Formula & Symmetry & Case & Functional & Remark & Result & experiment \\
\hline
scheelite-type O$_4$SmV & - & - & r2SCAN & - & S$_{vib}$(50 K) 6.6 J/(mol K); S$_{vib}$(100 K) 28.8 J/(mol K); S$_{vib}$(200 K) 76.2 J/(mol K); S$_{vib}$(298 K) 116.4 J/(mol K); S$_{vib}$(600 K) 204.0 J/(mol K); S$_{vib}$(1000 K) 276.6 J/(mol K) & - \\
Cs$_3$F$_9$Na$_2$Y & P$\bar{3}$m1 & - & r2SCAN & - & energy above the ground-state hull 38 meV atom⁻¹; atomization energy per atom 4.25 eV/atom; DOS(E$_F$) 0.37 per eV per atom; Sommerfeld constant without mass enhancement 13.1 mJ/(mol K²); crystallographic density D$_x$ 4.25 g/cc & - \\
AlLa$_3$S$_7$V & P6$_3$ & - & r2SCAN & - & S$_{vib}$(50 K) 34 J/(mol K); S$_{vib}$(100 K) 112 J/(mol K); S$_{vib}$(200 K) 253 J/(mol K); S$_{vib}$(298 K) 358 J/(mol K); S$_{vib}$(600 K) 556 J/(mol K); S$_{vib}$(1000 K) 706 J/(mol K) & - \\
Fe$_5$V & P4/mmm & - & r2SCAN & - & energy above the ground-state hull 25 meV atom⁻¹; atomization energy per atom 4.73 eV/atom; DOS(E$_F$) 0.50 per eV per atom; Sommerfeld constant without mass enhancement 7.08 mJ/(mol K²); crystallographic density D$_x$ 7.65 g/cc & - \\
F$_5$Ta & C2/m & - & r2SCAN+rVV10 & - & heat capacity C$_v$ at 50 K 32.4 J/(mol K); heat capacity C$_v$ at 100 K 67.8 J/(mol K); heat capacity C$_v$ at 200 K 102.6 J/(mol K); heat capacity C$_v$ at 298 K 120.6 J/(mol K); heat capacity C$_v$ at 600 K 140.4 J/(mol K); heat capacity C$_v$ at 1000 K 145.8 J/(mol K) & heat capacity 130.46 J/(mol K) (298 K) \\
AlCoNi$_6$ & P4/mmm & - & r2SCAN & - & energy above the ground-state hull 14 meV atom⁻¹; atomization energy per atom 4.73 eV/atom; DOS(E$_F$) 0.68 per eV per atom; Sommerfeld constant without mass enhancement 12.80 mJ/(mol K²); crystallographic density D$_x$ 8.42 g/cc & - \\
36Al$_2$O$_3$-24Y$_2$O$_3$-40SiO$_2$ glass (mol%) & - & - & r2SCAN+rVV10 & a learned potential made the glass & lattice vibrational entropy at 300 K 1.91 k_B per atom; zero-point energy 86.1 meV atom⁻¹ & - \\
anti-Th3P4-type Bi$_3$Pr$_4$ & - & - & r2SCAN+rVV10 & - & S$_{vib}$(50 K) 70.0 J/(mol K); S$_{vib}$(100 K) 162.4 J/(mol K); S$_{vib}$(200 K) 274.4 J/(mol K); S$_{vib}$(298 K) 342.3 J/(mol K); S$_{vib}$(600 K) 463.4 J/(mol K); S$_{vib}$(1000 K) 552.3 J/(mol K) & - \\
FeGaRh$_2$ & Fm$\bar{3}$m & - & r2SCAN & - & energy above the ground-state hull 0.0 meV atom⁻¹; atomization energy per atom 5.14 eV/atom; DOS(E$_F$) 0.98 per eV per atom; Sommerfeld constant without mass enhancement 9.24 mJ/(mol K²); crystallographic density D$_x$ 10.25 g/cc & - \\
57HfO$_2$-43MgO glass (mol%) & - & - & r2SCAN+rVV10 & a learned potential made the glass & lattice vibrational entropy at 300 K 2.29 k_B per atom; zero-point energy 68.9 meV atom⁻¹ & - \\
F$_6$Mg$_2$Sr & P$\bar{3}$1m & - & r2SCAN & - & heat capacity C$_v$ at 50 K 32.4 J/(mol K); heat capacity C$_v$ at 100 K 84.6 J/(mol K); heat capacity C$_v$ at 200 K 156.6 J/(mol K); heat capacity C$_v$ at 298 K 187.2 J/(mol K); heat capacity C$_v$ at 600 K 214.2 J/(mol K); heat capacity C$_v$ at 1000 K 220.5 J/(mol K) & - \\
Nb$_2$Ru$_3$Sn & Cmmm & - & r2SCAN & - & energy above the ground-state hull 116 meV atom⁻¹; atomization energy per atom 6.07 eV/atom; DOS(E$_F$) 0.87 per eV per atom; Sommerfeld constant without mass enhancement 12.36 mJ/(mol K²); crystallographic density D$_x$ 10.52 g/cc; SOC-corrected formation energy -0.230 eV/atom & - \\
Cu$_2$PPt$_2$ & Ccc2 & - & r2SCAN & - & energy above the ground-state hull 97 meV atom⁻¹; atomization energy per atom 4.77 eV/atom; DOS(E$_F$) 0.33 per eV per atom; Sommerfeld constant without mass enhancement 3.85 mJ/(mol K²); crystallographic density D$_x$ 13.19 g/cc; SOC-corrected formation energy -0.240 eV/atom & - \\
TiPt6In & P4/mmm & - & r2SCAN & - & energy above the ground-state hull 0.0 meV atom⁻¹; atomization energy per atom 5.87 eV/atom; DOS(E$_F$) 0.53 per eV per atom; Sommerfeld constant without mass enhancement 9.92 mJ/(mol K²); crystallographic density D$_x$ 17.74 g/cc; SOC-corrected formation energy -0.695 eV/atom & - \\
FeS & P$\bar{6}$m2 & at 6 gigapascals & PBEsol+DMFT & not the ground state & γ$_{el}$ 29.38 mJ/(mol K²) & FeS (P4/nmm): Sommerfeld coefficient 5.1 mJ/(mol K²) (at a low temperature, from the heat capacity, on a single crystal) \\
TlPdF3 & Pm-3m & - & r2SCAN & - & heat capacity C$_v$ at 50 K 49.5 J/(mol K); heat capacity C$_v$ at 100 K 80.5 J/(mol K); heat capacity C$_v$ at 200 K 105.5 J/(mol K); heat capacity C$_v$ at 298 K 114.5 J/(mol K); heat capacity C$_v$ at 600 K 122.0 J/(mol K); heat capacity C$_v$ at 1000 K 123.5 J/(mol K) & - \\
2H-CGe & - & - & PBEsol & - & mean linear thermal expansivity at 300 K 3.296 ppm/°C; overall Grueneisen parameter (T = 300 K) 0.798; isobaric heat capacity at 300 K 33.10 J/(mol K); entropy at 298.15 K 29.06 J/(mol K) & - \\
Ca2Co2N3 & C2/m & - & PBEsol+DMFT & - & γ$_{el}$ 21.091 mJ/(mol K²) & - \\
TaTe$_4$ & P4/ncc & - & r2SCAN+rVV10, harmonic & - & upper-to-lower edge frequency ratio of the lowest phonon band gap (r2SCAN, 1 if no gap) 1; zero-point energy (ZPE) calculated with r2SCAN 21.5 meV atom⁻¹; vib. entropy (298 K, r2SCAN) 210.0 J/(mol K) & - \\
Mo6PtAl & Pm-3 & - & PBEsol+DMFT & - & γ$_{el}$ 10.384 mJ/(mol K²) & - \\
GeMgNa$_2$O$_4$ & Pc & - & r2SCAN & - & S$_{vib}$(50 K) 9.6 J/(mol K); S$_{vib}$(100 K) 38.4 J/(mol K); S$_{vib}$(200 K) 103.2 J/(mol K); S$_{vib}$(298 K) 158.4 J/(mol K); S$_{vib}$(600 K) 277.6 J/(mol K); S$_{vib}$(1000 K) 374.4 J/(mol K) & - \\
GaMgMoO$_4$ & Imma & - & r2SCAN+U & - & S$_{vib}$(50 K) 3.5 J/(mol K); S$_{vib}$(100 K) 20.3 J/(mol K); S$_{vib}$(200 K) 67.2 J/(mol K); S$_{vib}$(298 K) 112.7 J/(mol K); S$_{vib}$(600 K) 216.3 J/(mol K); S$_{vib}$(1000 K) 301.0 J/(mol K) & - \\
GeRu$_3$Y$_2$ & R$\bar{3}$m & - & r2SCAN & - & energy above the ground-state hull 85 meV atom⁻¹; atomization energy per atom 5.64 eV/atom; DOS(E$_F$) 0.71 per eV per atom; Sommerfeld constant without mass enhancement 10.02 mJ/(mol K²); crystallographic density D$_x$ 8.60 g/cc & - \\
TiW6Al & R-3m & - & PBEsol+DMFT & - & γ$_{el}$ 16.008 mJ/(mol K²) & - \\
TiWCo4Ru2Al4 & Pmm2 & - & PBEsol+DMFT & - & γ$_{el}$ 39.52 mJ/(mol K²) & - \\
Cu$_2$In$_9$La$_3$ & Immm & - & r2SCAN & - & energy above the ground-state hull 62 meV atom⁻¹; atomization energy per atom 3.40 eV/atom; DOS(E$_F$) 0.42 per eV per atom; Sommerfeld constant without mass enhancement 14.0 mJ/(mol K²); crystallographic density D$_x$ 7.55 g/cc & - \\
AuCNi$_3$ & Pm$\bar{3}$m & - & r2SCAN & - & energy above the ground-state hull 114 meV atom⁻¹; atomization energy per atom 4.89 eV/atom; DOS(E$_F$) 0.50 per eV per atom; Sommerfeld constant without mass enhancement 5.90 mJ/(mol K²); crystallographic density D$_x$ 11.56 g/cc; SOC-corrected formation energy 0.109 eV/atom & - \\
Ba2RhO4 & I41/acd & - & r2SCAN & - & heat capacity C$_v$ at 50 K 35.7 J/(mol K); heat capacity C$_v$ at 100 K 81.9 J/(mol K); heat capacity C$_v$ at 200 K 130.9 J/(mol K); heat capacity C$_v$ at 298 K 151.2 J/(mol K); heat capacity C$_v$ at 600 K 168.0 J/(mol K); heat capacity C$_v$ at 1000 K 172.2 J/(mol K) & - \\
Ca$_4$Sr$_5$ & I4/mmm & - & r2SCAN & - & energy above the ground-state hull 27 meV atom⁻¹; atomization energy per atom 1.90 eV/atom; DOS(E$_F$) 1.01 per eV per atom; Sommerfeld constant without mass enhancement 21.42 mJ/(mol K²); crystallographic density D$_x$ 2.19 g/cc & - \\
YPd2Ag & P4/mmm & - & r2SCAN & - & energy above the ground-state hull 34 meV atom⁻¹; atomization energy per atom 4.48 eV/atom; DOS(E$_F$) 0.45 per eV per atom; Sommerfeld constant without mass enhancement 4.20 mJ/(mol K²); crystallographic density D$_x$ 9.50 g/cc & - \\
CrS$_6$Tl$_3$U$_2$ & C2/m & - & r2SCAN+rVV10 & - & energy above the ground-state hull 72 meV atom⁻¹; atomization energy per atom 4.58 eV/atom; DOS(E$_F$) 0.21 per eV per atom; Sommerfeld constant without mass enhancement 5.9 mJ/(mol K²); crystallographic density D$_x$ 7.37 g/cc; SOC-corrected formation energy -1.099 eV/atom & - \\
IrOs2Te6 & Pnma & element: Te & a learned potential, harmonic, at constant volume, without any electrons' part, on a structure that the potential relaxed and DFT didn't & - & harmonic heat capacity at 298 K by a learned potential 213.3 J/(mol K) & - \\